- monoclinic Nb₆C₅ in C2/m, compare: mixture: GGA-PBEsol volume in PBEsol 11.95 Å³ per atom, formation energy in PBEsol -0.687 eV per atom; vs expt.: volume 12.00 Å³/atom (diffraction)
- Zr₂Ir₂SbAs in P4̄m2, compare: mixture: GGA-PBEsol volume in PBEsol 19.80 Å³ per atom, formation energy in PBEsol -0.921 eV per atom